First-principles data

With HSE06@PBE, we obtain for wurtzite ZnO (+3.6% biaxial strain in the (0001) plane, other dimensions held) a calculated electronic band gap of 2.41 eV. Experiment gives unstrained ZnO (P63mc) a band gap of 3.37 eV (powder, 10 K, photoluminescence).

With r²SCAN, we obtain for triclinic EuB2OF6 in P1, #1 (remark: the magnetic order is undecided) a maximum atomic magnetic moment μ_max of 6.82 μB, a μ_0M_s of 0.73 T and a magnetic energy difference ΔE = E_other − E_FM (lowest-energy other order) of 0.0 meV per magnetic atom.

With r²SCAN, we obtain for tetragonal ZrBa2S4 in I4/mmm, #139 an electron density-of-states effective mass of 0.97 m_0, a smallest principal value of the conduction-band effective mass tensor of 0.20 m_0, a splitting between the lowest and next conduction bands at the conduction band minimum of 1.01 eV, a hole density-of-states effective mass of 2.17 m_0, a lowest hole effective mass in any crystal direction of 0.57 m_0 and a hole effective mass in the heaviest direction of 1.71 m_0.

Calculations on double perovskite NbScBa2O6 in Fm-3m, #225 with r²SCAN+rVV10 yield an orientation-averaged dn/dp of 0.39 10⁻³ per GPa, a largest stress-optical coefficient of 2.64 per TPa, a maximum acousto-optic figure of merit M_2 for longitudinal waves of 0.30 10⁻¹⁵ s³/kg and a highest value of the Brillouin figure n⁷p²/(ρv) of 29.3 10⁻⁹ m² s/kg.